| Compound | Symmetry | Case | Functional | Result | observed |
|---|---|---|---|---|---|
| ordered CuGa$_{0.5}$Al$_{0.5}$O$_2$ | Pmma, #51 | - | r2SCAN | lattice constant a 11.36 Å; lattice constant b 2.904 Å; lattice constant c 5.044 Å; density 5.743 g/cm³; mean distance to the nearest neighbour 1.876 Å | - |
| Ga$_3$Cu$_4$Ca$_2$Si | P$\bar{4}$m2, #115 | - | r2SCAN | lattice constant a 4.130 Å; lattice constant c 10.01 Å | - |
| RaO | P6$_3$/mmc, #194 | - | r2SCAN | lattice constant a 3.921 Å; lattice constant c 6.810 Å; density 8.865 g/cm³; mean distance to the nearest neighbour 2.833 Å; mean distance from O to its 6 nearest neighbours 2.833 Å | - |
| rutile GeO$_2$ | P4$_2$/mnm, #136 | - | HSEsol | lattice constant a 4.373 Å; lattice constant c 2.849 Å | a = 4.404, c = 2.858 Å (tetragonal) |
| Os$_2$Si$_3$ | Pbcn, #60 | - | vdW-DF2 | lattice constant a 11.547 Å; lattice constant b 9.185 Å; lattice constant c 5.765 Å | a = 11.094, b = 8.927, c = 5.551 Å (diffraction, on the paper's own axes) |
| Pb$_6$Se$_5$Te | P$\bar{3}$m1, #164 | - | r2SCAN | lattice constant a 4.414 Å; lattice constant c 21.60 Å | - |
| AlRhCl$_6$ | - | Co$_{\mathrm{Rh}}$ defect in a sheet, sublattice concentration 1/4 | r2SCAN | lattice constant a 5.948 Å; height between the outermost atoms 2.649 Å; mean distance from the doped site to its 6 nearest neighbours 2.260 Å; change in area per atom -0.960 % | - |
| SnCdK$_2$S$_4$ | I$\bar{4}$, #82 | - | r2SCAN | lattice constant a 7.302 Å; lattice constant c 8.656 Å; density 3.148 g/cm³; mean distance to the nearest neighbour 2.622 Å; mean distance from K to its 4 nearest neighbours 3.205 Å | SnCdK2S4 (monoclinic): density 3.209 g/cm³ (calculated from lattice parameters, X-ray) |
| TaTi$_2$HfN$_4$ | P3m1, #156 | - | r2SCAN | lattice constant a 2.995 Å; lattice constant c 21.24 Å | - |
| Zr$_2$N$_2$Te | Immm, #71 | under biaxial strain of +3% in the (001) plane | HSE06 | lattice constant a 3.842 Å; lattice constant b 4.222 Å; lattice constant c 12.42 Å; density 5.572 g/cm³; mean distance to the nearest neighbour 2.340 Å; shortest distance from Te to its first shell of neighbours 3.008 Å | - |
| V$_2$NiCoSb$_4$ | P$\bar{3}$m1, #164 | - | r2SCAN | lattice constant a 3.752 Å; lattice constant c 11.94 Å; density 8.061 g/cm³; mean distance to the nearest neighbour 2.586 Å | - |
| Ga$_2$InBAs$_4$ | Cm, #8 | - | HSE06 | lattice constant a 13.09 Å; lattice constant b 3.909 Å; lattice constant c 6.844 Å; density 5.429 g/cm³; mean distance to the nearest neighbour 2.293 Å; β of the conventional cell 99.44 ° | - |